Simulation summary

When Fe3Ni [I4/mmm] is calculated with r2SCAN, the bare conduction-electron plasma energy Ep is 6.55 eV, the minimum unscreened plasma energy over polarizations is 6.50 eV, the lowest plasmon energy ħω_pl is 12.02 eV, the −ε1/ε2 at 633 nm is 0.30, the solar absorptance at zero transmittance is 34 % and the visible light transmittance of a 10 nm film is 23 %.
When POClF2 [Pnma] is calculated with HSE06+D3, the calculated smallest direct band-gap energy Eg,dir is 7.48 eV, the density ρ is 2.18 g/cm³ and the energy relative to competing phases is 10 meV per atom.
When MnCoGa2 [P4/mmm] is calculated with r2SCAN, the magnetization M is 0.00 Bohr magnetons per atom. Experiment gives MnCoGa2 (Fm-3m) a saturation moment per atom of 0.335 μB (5 K, magnetometry).
When Ba2Sb [Fm-3m] is calculated with r2SCAN-L, the mean atomic volume is 46.3 Å3/atom.
We ran r2SCAN+rVV10 and r2SCAN on CdZn2Se3 [Cc] and found that its conduction-band Fröhlich electron–phonon coupling constant is 0.374, its polaron binding energy E_pol (electron) is 11 meV, its polaronic electron mass is 0.12 m₀, its Fröhlich coupling constant α for holes is 0.897 and its h⁺ polaron binding energy is 26 meV.
When F on Te's site in ZnTe [P63mc] (site 2b at 1/3 2/3 0.84) is calculated with HSE06, the transition level ε(1+/1-) measured from the VBM is 1.38 eV and the transition level ε(1+/1-) measured down from the CBM is 0.95 eV.
We ran r2SCAN on HfTi2Ga [Cmcm] and found that its Vzz at the Hf nucleus is -10.9 ×10²¹ V/m², its EFG asymmetry parameter η at the Hf site is 0.24, its Hf NQCC (absolute value) is 884 MHz, its highest nuclear quadrupole resonance frequency of hafnium is 188 MHz, its Vzz at the Ga nucleus is -2.21 ×10²¹ V/m² and its EFG asymmetry parameter η at the Ga site is 0.99.
When Cd2(OH)3Cl [Pnma] is calculated with r2SCAN, the elastic constant C11 is 57.2 GPa, the elastic constant C12 is 19.5 GPa, the elastic constant C13 is 27.2 GPa, the elastic constant C22 is 55.8 GPa, the elastic constant C23 is 33.6 GPa and the elastic constant C33 is 53.0 GPa.
When YbPdGa2 [Cmcm] is calculated with r2SCAN, the mean atomic volume is 18.3 Å3/atom.
When V2Ni3Ga [Cmmm] is calculated with r2SCAN, the formation energy from the elements is -0.22 eV per atom.
When TbPdZn [P-62m] is calculated with r2SCAN, the 5d-projected electron count per Tb site in the occupied bands is 2.3, the EF-referenced center of mass of the occupied Tb 5d partial DOS is -2.41 eV, the 4d-projected electron count per Pd site in the occupied bands is 9.4, the EF-referenced center of mass of the occupied Pd 4d partial DOS is -3.57 eV, the 3d-projected electron count per Zn site in the occupied bands is 10 and the EF-referenced center of mass of the occupied Zn 3d partial DOS is -7.29 eV.
When amorphous In12Ge31Si13Se44 (at.%) is calculated with r2SCAN with HSE06's shift (remark: a learned potential made the glass), the refractive index n at λ = 1550 nm is 3.840.
When CaYbAsCl [R3m] is calculated with r2SCAN+rVV10, the average interband ε₂ between 800 and 2500 nm is 4.6.
When huntite-type neodymium ferroborate is calculated with r2SCAN+U, the mean atomic volume is 10.2 Å3/atom. In experiments on it, the volume is 10.07 Å³/atom (diffraction).
We ran r2SCAN on InTiWN2 [P3m1] and found that its density ρ is 9.82 g/cm³, its E_coh is 5.54 eV per atom and its DOS at the Fermi level is 0.39 per eV per atom.
We ran r2SCAN+rVV10 on TcHBrCl6 [P1] and found that its electron effective mass is 16.00 m₀.
When La3Pt8Ga3 [C2/m] is calculated with r2SCAN, the mean atomic volume is 19.6 Å3/atom.
When C6H8N2OS [P2_1/c] is calculated with r2SCAN+rVV10, the energy above the convex hull is 204 meV per atom, the E_coh is 4.63 eV per atom and the density ρ is 1.45 g/cm³.
We ran r2SCAN on Ti4FeRh3 [P4/mmm] and found that its average Fe spin magnetic moment within the atomic sphere is 1.70 μ_B.
When TiNi7 [Fm-3m] is calculated with r2SCAN, the real part ε1 of the complex permittivity for 633 nm light is -8.2 and the optical dielectric constant (imaginary part, 633 nm) is 28.
We ran r2SCAN on SrZnSn [P6_3/mmc] and found that its Vzz at the Sr nucleus is -0.18 ×10²¹ V/m², its EFG asymmetry parameter η at the Sr site is 0.00, its Sr NQCC (absolute value) is 1.31 MHz, its highest nuclear quadrupole resonance frequency of strontium is 0.218 MHz, its Vzz at the Zn nucleus is 9.98 ×10²¹ V/m² and its EFG asymmetry parameter η at the Zn site is 0.00.
When a (110)-oriented film of LaYAgCu (t ≈ 8 Å, outermost Ag atoms replaced with Cd) is calculated with PBEsol (remark: doubtful), the near-Fermi-level density of states (DOS, window half-width ≈ 0.2 eV) is 1.026 states/eV per atom.
We ran r2SCAN+rVV10 on TiAt2 [P-3m1] and found that its electron affinity (EA) of a single layer is 3.39 eV, its monolayer thickness t (top to bottom atomic plane) is 3.47 Å, its lattice strain on going from bulk to free-standing monolayer is 0.0 %, its stacking period per layer in the parent crystal is 6.99 Å and its shortest distance between atoms in adjacent layers is 4.28 Å.
We ran r2SCAN with HSE06 band edges on La at the Pb position (La_Pb) in lead fluoride sulfate (Pb2(SO4)F2) [C2/c] (growth conditions most conducive to defect formation) (remark: further charges may be stable) and found that its formation energy at the VBM for charge state +1 is -2.05 eV.